DFT results

DFT (r2SCAN) run on Sc2Rh (I4/mmm) finished: mean atomic volume = 19 Å³/atom
DFT (r2SCAN) run on ZnBe3Te4 (P-43m) finished: mean atomic volume = 24 Å³/atom
DFT (r2SCAN) run on Zr3O (Imma) finished: mean atomic volume = 18 Å³/atom [expt.: Zr3O (R-3c): volume 17.83 Å³/atom (diffraction)]
r2SCAN+rVV10 run on CdI2-type ZrSe2 finished: mean atomic volume = 26 Å³/atom